Simulation summary

When tetragonal Al5Co2Ta [I4/mmm] (external pressure of 1.5 GPa) is calculated with HSE06 hybrid DFT, the mean atomic volume is 13 Å3/atom. We ran r2SCAN meta-GGA on orthorhombic Sn2Zn9Y3 [Immm] and found that its ε2^inter(3 eV) is 17 and its ε2^inter(5 eV) is 7.8. When orthorhombic NiMg5Y [Cmcm] is calculated with r2SCAN meta-GGA, the ε2^inter(0.5 eV) is 101, the ε2^inter(0.75 eV) is 81, the ε2^inter(1 eV) is 56, the ε2^inter(1.25 eV) is 36, the ε2^inter(1.5 eV) is 24 and the ε2^inter(2 eV) is 20. We ran r2SCAN meta-GGA on tetragonal PtPd2Sb [P4/mmm] and found that its shear modulus is 34.3 GPa, its Young's modulus of elasticity is 96.7 GPa, its Poisson's ratio σ is 0.41, its D_calc is 13.4 g/cc, its bulk modulus is 176 GPa and its universal anisotropic index is 0.13. When trigonal RuCu2Sr3O9 [P-3m1] is calculated with r2SCAN meta-GGA (remark: has imaginary modes; without LO-TO splitting), the highest optical phonon frequency at Γ is 721 1/cm. When SrCaN4 [C2] is calculated with r2SCAN meta-GGA, the stiffness coefficient c46 is 12.0 GPa. When tetragonal AlCr [P4/nmm] is calculated with r2SCAN meta-GGA (remark: The state that began with all its spins parallel has lost its moments, and lies 138 meV per spin above this order in r2SCAN, which is far less than parallel spins do in the model. So its spins don't follow the model, and none of these values can be relied on), the Neel temperature is 1520 K, the T_ord (mean field) is 2360 K, the asymptotic Curie temperature is -2870 K, the spin wave (SW) bandwidth WSW is 647 meV, the maximum spin wave speed c_max is 180 km/s and the spin-wave velocity along the slowest direction is 140 km/s. When tetragonal Zn3GeP2Se2 [P-4m2] (bands: hse06, direction: fastest, kelvin: 300, field: 100, length: 50) is calculated with ensemble Monte Carlo (on r2SCAN's valleys corrected by HSE06), the electron mobility parallel to the electric field (Monte Carlo) is 1100 cm² V⁻¹ s⁻¹. We ran r2SCAN meta-GGA on cubic CsTe2O6 [Fd-3m] and found that its bulk elastic modulus is 120 GPa. When Cu2ZnSiTe2S2 [C2] is calculated with r2SCAN meta-GGA, the stiffness coefficient c44 is 43.0 GPa, the stiffness coefficient c55 is 30.4 GPa, the stiffness coefficient c66 is 45.2 GPa, the stiffness coefficient c15 is -13.1 GPa, the stiffness coefficient c25 is 2.2 GPa and the stiffness coefficient c35 is 10.8 GPa. When monoclinic Bi3Sc6As2Te [C2/m] is calculated with r2SCAN meta-GGA, the ε2^inter(0.5 eV) is 4.7, the ε2^inter(0.75 eV) is 8.8, the ε2^inter(1 eV) is 12, the ε2^inter(1.25 eV) is 13, the ε2^inter(1.5 eV) is 14 and the ε2^inter(2 eV) is 12. When monoclinic MgAg3F6 [P21/c] is calculated with r2SCAN meta-GGA, the a-axis hole effective mass is 10 m0, the mh* along b is 13 m0 and the hole effective mass perpendicular to the ab plane is 43 m0. When Hf2N2O [I4/mmm] is calculated with DFT-LDA (remark: doubtful: it includes the strain energy of another functional's geometry), the E_f is -2.5 eV atom⁻¹. We ran DFT (PBEsol) on RbZnAuS2 [Cmme] and found that its E_f is -0.8 eV atom⁻¹. We ran r2SCAN meta-GGA on MnCoP2 [Pmc21] and found that its stiffness coefficient c44 is 153 GPa, its stiffness coefficient c55 is 143 GPa and its stiffness coefficient c66 is 126 GPa. We ran r2SCAN meta-GGA on the orthorhombic UCuKS3 (010) surface [Cmcm] (terminated by K over 2 S) and found that its directionally averaged tensile surface stress is -0.3 N/m. When zinc-blende CdS [F-43m] (+3% biaxial strain in the (111) plane) is calculated with Stillinger-Weber (force field), the mean atomic volume is 26 Å3/atom. When unstrained CdS (F-43m) is measured, the volume is 24.81 Å³/atom (diffraction). We ran r2SCAN meta-GGA on Y2TaRu5B2 [P4/mbm] and found that its DOS at EF is 0.56 per eV per atom. When orthorhombic Ga2PdMgSr [Imm2] is calculated with r2SCAN meta-GGA, the resistivity × MFP, worst axis is 15.2 ×10⁻¹⁶ Ω m². We ran r2SCAN meta-GGA on rhombohedral TlSbF6 (thallium(I) hexafluoroantimonate) [R-3m] and found that its bulk elastic modulus is 21 GPa. When monoclinic In5Ag2Y4 [P2/m] is calculated with r2SCAN meta-GGA, the color coordinate L* is 76, the color coordinate a* is 1, the b* is 0.00 and the C* is 1. When trigonal Ru2MgO6 [P-31m] (T/K = 300) is calculated with r2SCAN meta-GGA, the κL,a is 5.5 W/mK, the lattice contribution to the b-axis thermal conductivity is 5.5 W/mK and the lattice thermal conductivity κl in the c direction is 3.5 W/mK. We ran r2SCAN meta-GGA on Ta2Fe3Rh [P63/mmc] and found that its calculated band gap in the presence of spin-orbit coupling is 0.00 eV. We ran r2SCAN meta-GGA on monoclinic Nb2CrTe4 [C2/m] and found that its 3d-projected local density of states at the Fermi level per eV per chromium atom is 0.21, its 4d-projected local density of states at the Fermi level per eV per niobium atom is 0.64, its 5s-projected local density of states at the Fermi level per eV per tellurium atom is 0.008 and its 5p-projected local density of states at the Fermi level per eV per tellurium atom is 0.13.